First-principles data

berndtite (SnS$_{2}$) [P-3m1] by r²SCAN+rVV10, at 300 K with vibrations → volume 23.3 Å3/atom
In$_{4}$Sn$_{4}$Bi$_{3}$Sb [P-43m] by DFT (r2SCAN) → volume 33.3 Å3/atom
Ca$_{3}$MgCu$_{2}$ [P4/mmm], -0.5% (100) biaxial strain by BEEF-vdW → volume 26.0 Å3/atom
Rb$_{2}$GeS$_{3}$ [C2/m] by r²SCAN+rVV10 → volume 30.0 Å3/atom [experiment: volume 30.40 Å³/atom (296 K, diffraction)]
NbCo3Al2 [P4/mmm], at 10 GPa by DFT (LDA) → volume 11.3 Å3/atom
NbSe3 [Cmcm] by r²SCAN+rVV10 → volume 21.6 Å3/atom [experiment: NbSe3 (P21/m): volume 21.24 Å³/atom (diffraction)]
Sr2MnReO6 [Fm-3m], at 4 GPa by MACE-MPA-0 (machine-learned potential) → volume 13.0 Å3/atom
GaAl$_{2}$N$_{2}$Sb [I-4m2] by DFT (r2SCAN) → volume 15.9 Å3/atom
Rb2SiH2F4 [C2/m] by DFT (r2SCAN) → volume 14.8 Å3/atom
YGaAl$_{3}$N$_{5}$ [Imm2], +1% (100) biaxial strain by DFT (LDA) → volume 11.8 Å3/atom
YNbN$_{2}$ [P6$_{3}$/mmc] by HISS → volume 11.9 Å3/atom
ThTeF$_{2}$ [Pmmn] by DFT-PBEsol → volume 18.9 Å3/atom
orthorhombic Cs2AgNbSe4 [Fddd, orthorhombic] by rev-vdW-DF2 → volume 35.6 Å3/atom [experiment: volume 34.89 Å³/atom (diffraction)]
Fe3Al2Si4 [Cmcm] by MACE-MPA-0 (a learned potential that was trained on PBE), at its own relaxed structure and not DFT's → volume 12.2 Å3/atom [experiment: volume 12.81 Å³/atom (293 K, diffraction)]
columbite NiNb$_{2}$O$_{6}$ by r²SCAN+U → volume 11.2 Å3/atom [experiment: volume 11.09 Å³/atom (diffraction)]
Ba$_{2}$Ni$_{2}$Rh [R-3m] by DFT (r2SCAN) → volume 29.4 Å3/atom
RhNiPd$_{4}$ [Amm2] by PET-OMat-S (machine-learned potential) → volume 14.5 Å3/atom
Ba$_{2}$Cu$_{2}$S$_{3}$ [C2/m] by hybrid DFT (HSE06) → volume 26.2 Å3/atom
Cu$_{2}$CdSnS$_{2}$Se$_{2}$ [C2], +1.5% (001) biaxial strain by DFT (r2SCAN) → volume 23.1 Å3/atom
MgZrPtCu [F-43m] by DFT (r2SCAN) → volume 16.7 Å3/atom
FeAlCrO4 [C2/c] by r²SCAN+U → volume 10.1 Å3/atom
MoS$_{2}$ [P-6m2], +3% (0001) biaxial strain by PET-OMat-S+D3(BJ) (machine-learned potential) → volume 18.8 Å3/atom [experiment: unstrained MoS2 (R3m): volume 17.73 Å³/atom (diffraction)]
ordered LaHg$_{0.75}$Zn$_{0.25}$ [P4/mmm], P = 8 GPa by DFT-PBEsol → volume 24.5 Å3/atom
Nb$_{4}$Ru$_{5}$Ir [P-1] by DFT (r2SCAN) → volume 15.4 Å3/atom
RbNbO$_{3}$ [R3m] by DFT-PBEsol → volume 13.4 Å3/atom [experiment: RbNbO3 (P-1): volume 17.27 Å³/atom (diffraction)]
BaPdCl$_{4}$ [Pbcn] by r²SCAN+rVV10 → volume 26.5 Å3/atom [experiment: volume 27.02 Å³/atom (diffraction)]
Au$_{5}$Sn$_{4}$Sb [R-3m] by DFT (r2SCAN) → volume 23.0 Å3/atom
Cr$_{3}$Al$_{2}$C [P4$_{1}$32] by DFT (r2SCAN) → volume 12.1 Å3/atom
CaCu$_{2}$Zn$_{4}$ [I4/mmm] by DFT (r2SCAN) → volume 15.2 Å3/atom
Y3Nb2Al9 [Immm] by DFT (r2SCAN) → volume 19.8 Å3/atom
Sc$_{4}$Co$_{3}$Ga [P4/mmm] by MACE-MPA-0 (machine-learned potential) → volume 16.2 Å3/atom
Ta2MoS4Se2 [P-6m2], +3% biaxial strain in the (0001) plane by r²SCAN+rVV10 → volume 21.6 Å3/atom